Calculated properties

With HSE06 hybrid DFT, we obtain for MoTaC2 (P3m1) an atomic volume of 12 Å3/atom. With r2SCAN meta-GGA, we obtain for Li2Sc3P3S (P3m1) an atomic volume of 18 Å3/atom. Calculations on Ti2S3 (dititanium trisulfide) (C2/c) with r2SCAN meta-GGA yield an atomic volume of 17 Å3/atom. With r2SCAN+U+rVV10, we obtain for RbCoPuCl6 (C2) an atomic volume of 31 Å3/atom. Calculations on CaRhGe2 (Cmcm) with r2SCAN meta-GGA yield an atomic volume of 20 Å3/atom. Calculations on Cs3Ag2SrBr9 (P-3m1) with r2SCAN+rVV10 yield an atomic volume of 34 Å3/atom. With r2SCAN meta-GGA, we obtain for Sc3NCl3 (I4132) an atomic volume of 17 Å3/atom. With DFT (PBEsol), we obtain for Mo6RhCu (Pm-3) an atomic volume of 15 Å3/atom. Calculations on MgCu2In (Fm-3m) with HSE06 hybrid DFT yield an atomic volume of 16 Å3/atom. With r2SCAN meta-GGA, we obtain for Fe2N (diiron nitride) (P-1) an atomic volume of 10 Å3/atom. When Fe2N (P-31m) is measured, the volume is 9.75 Å³/atom (diffraction). Calculations on NbCo2NiSi5 (P3m1) with GFN1-xTB (tight binding) yield an atomic volume of 15 Å3/atom. Calculations on MoTiSiGe3 (C2) with PET-OMAD-S (machine-learned potential) yield an atomic volume of 15 Å3/atom. Calculations on FeCo5Ga4 (P4/mmm) with r2SCAN meta-GGA yield an atomic volume of 12 Å3/atom. Calculations on Cs4Ge(P2Se6)2 (Pca21) with PBE0 (remark: it relaxed far from the starting structure) yield an atomic volume of 36 Å3/atom. Experiment gives it a volume of 32.01 Å³/atom (293 K, diffraction). With r2SCAN+rVV10, we obtain for CsBiS2 (R-3m) an atomic volume of 30 Å3/atom. With r2SCAN meta-GGA, we obtain for SrAg2Si2 (P4/nmm) an atomic volume of 20 Å3/atom. In the lab, SrAg2Si2 (I4/mmm) shows a volume of 20.11 Å³/atom (diffraction).